With r2SCAN, we obtain for M'-YTaO₄ a ΔEf of -3.56 eV atom⁻¹. As measured, YTaO4 (P2/c) has a formation enthalpy of -3.571 eV/atom (M' monoclinic, powder, 298 K, oxide melt solution calorimetry with literature oxide enthalpies).
With r2SCAN, we obtain for Sr2AgIn6 (space group C2/m) a reflectivity (450 nm) of 67 %, a reflectivity (550 nm) of 65 %, a reflectivity (633 nm) of 66 % and a reflectivity (650 nm) of 67 %.
With phonons alone in r²SCAN, at 300 K, we obtain for ScZr₃N₄ (space group Cmmm) (spin-orbit: if heavy) an electron-phonon resistivity ρe-ph at T = 300 K of 16.58 uOhm cm and an electron mean free path λ at 300 K (r2SCAN, with any SOC correction) of 5.7 nm.
With r²SCAN+rVV10, we obtain for P-6m2 MoC(10-11) on R-3m Bi2Te3(0001) (remark: this method failed a lab check: work of separation) a work per unit area to separate the interface into two free surfaces of 1.40 J/m2.
With r²SCAN+SOC, we obtain for hole transport in Zr₂Pd₂InSb (space group I4̄2d) (remark: The undoped crystal's own electrons and holes change the coefficient by 10 μV/K or more up to 10¹⁹ per cm³ at 600 K and up to 10²⁰ at 900 K, and the second set's often at heavier doping and lower temperature too. Those values, of which some even have their sign reversed, hang on the gap, and on giving electrons and holes the same relaxation time. HSE06 gives these bands a gap of 0.63 eV) a (PF/τ)_max (300 K, abs(S) ≥ 100 μV/K) of 15 ×10¹⁰ W/(m K² s).
Calculations on NbV₆Mo₃ (space group P2₁/m) with r2SCAN yield an avg. Bader vol. (Nb) of 17.7 Å³, an avg. Bader vol. (V) of 11.9 Å³ and an avg. Bader vol. (Mo) of 18.4 Å³.
Calculations on a (110)-oriented surface of W₅RuIr₄ (space group P4/mmm) (7.8 Å film) with PBEsol yield an electron work function of 4.91 eV.
With r²SCAN+rVV10, we obtain for Ba₄TeSeS₂ (space group P2/m) a mean Ba on-site force constant of 67 N/m, a mean Te on-site force constant of 73 N/m, a mean Se on-site force constant of 53 N/m and a mean S on-site force constant of 55 N/m.
Calculations on Ti4RhCu (space group P4/mmm) with r2SCAN yield a ΔEf of -0.39 eV atom⁻¹.
With r²SCAN+rVV10, we obtain for LiH₂Cl (space group Amm2) a NN H–H separation of 0.75 Å and a Li–Cl nearest-neighbor distance of 2.28 Å.
Calculations on Cs₃Rb(TeO₃)₂ (space group P3̄m1) with r²SCAN+rVV10 yield a mh* (ab plane) of 12 m_e and a mh* (∥ c) of 2.1 m_e.
With r2SCAN, we obtain for thortveitite-type Lu₂Si₂O₇ an elastic constant C46 of 25.6 GPa.
Calculations on Cs2NaCdF6 (space group Fm-3m) with MS1 yield a density of electronic states g(E) within roughly 0.2 eV on either side of the Fermi level of 0.874 states/eV per atom.
Calculations on C10H14N4O4S (space group Fdd2) with r²SCAN+rVV10 yield an energy spacing of the two uppermost valence bands of 0.00 eV.
With HSE06, we obtain for LiCuThSe₃ (space group Cmcm) a calculated minimum vertical gap between the valence and conduction bands of 2.16 eV, a calculated Eg (with SOC) of 2.08 eV and a calculated direct band gap with SOC of 2.14 eV.
Calculations on a (101̄0)-oriented surface of AlIr₂O₆ (space group P321) with r2SCAN yield a specific surface energy of 1.85 J/m2.
Calculations on Zr2GaB (space group R-3m) (-0.5% biaxial strain in the (11-20) plane) with SevenNet-l3i5 (machine-learned potential) yield a strain energy of 0.445 meV atom⁻¹ and an average in-plane stress (tensile positive) of -0.808 GPa.
Calculations on a complex of a S substitutional on O and a Zr substitutional on Si in alpha-quartz SiO₂ with HSE06 (remark: S_O–Zr_Si(+3) may not be converged; shallow levels aren't counted) yield a maximum stable charge of 3 e.
Calculations on AlTa₇N₈ (space group Fm3̄m) with r2SCAN yield a density of electronic states at εF of 0.42 per eV per atom.
Calculations on SrCO₃ (space group P2₁/m) with r2SCAN yield an energy above the ground-state hull of 18 meV atom⁻¹, a cohesive energy of 6.03 eV atom⁻¹ and a density of 3.68 g/cm³. When SrCO3 (strontianite, Pnma) is measured, the density is 3.72 g/cm³ (specific gravity).
Calculations on Mg3Rh2PdSn3 (space group P-62m) with r2SCAN yield a G-modulus of 44.0 GPa, a modulus of elasticity in tension of 116 GPa, a Poisson ratio of 0.32, a density of 7.66 g/cm³, an inverse volume compressibility of 102 GPa and an AU of 0.35.
Calculations on CuGa₂S₄ (space group P4̄2m) with r2SCAN yield a PDOS(EF) of copper 3d orbitals per eV per atom of Cu of 0.94, a PDOS(EF) of gallium 4s orbitals per eV per atom of Ga of 0.005, a PDOS(EF) of gallium 4p orbitals per eV per atom of Ga of 0.020 and a PDOS(EF) of sulfur 3p orbitals per eV per atom of S of 0.54.
Calculations on NiCuZn₆ (space group I4/mmm) with r2SCAN yield a reflectivity (450 nm) of 65 %, a reflectivity (550 nm) of 64 %, a reflectivity (633 nm) of 56 % and a reflectivity (650 nm) of 56 %.
With r2SCAN, we obtain for YScPt₂Sb₂ (space group Pm) a Sb 5s orbital occupancy per atom of 1.6, a centre of gravity of the occupied Sb 5s states with respect to the top of the valence band of -10.28 eV, a Sb 5p orbital occupancy per atom of 3.7 and a centre of gravity of the occupied Sb 5p states with respect to the top of the valence band of -3.65 eV.